Simulation summary

Within DFT-r2SCAN, Ti5WCo4 in P4/mmm, No. 123 (at 10 GPa) is found to have a volume per atom of 12.9 A^3/atom.

WC-type NbN in P-6m2 (at 2.5 GPa) was studied in DFT-r2SCAN, where its volume per atom equals 10.8 A^3/atom. Measurements on NbN (P-6m2) at ambient pressure find a volume of 10.44 Å³/atom (diffraction).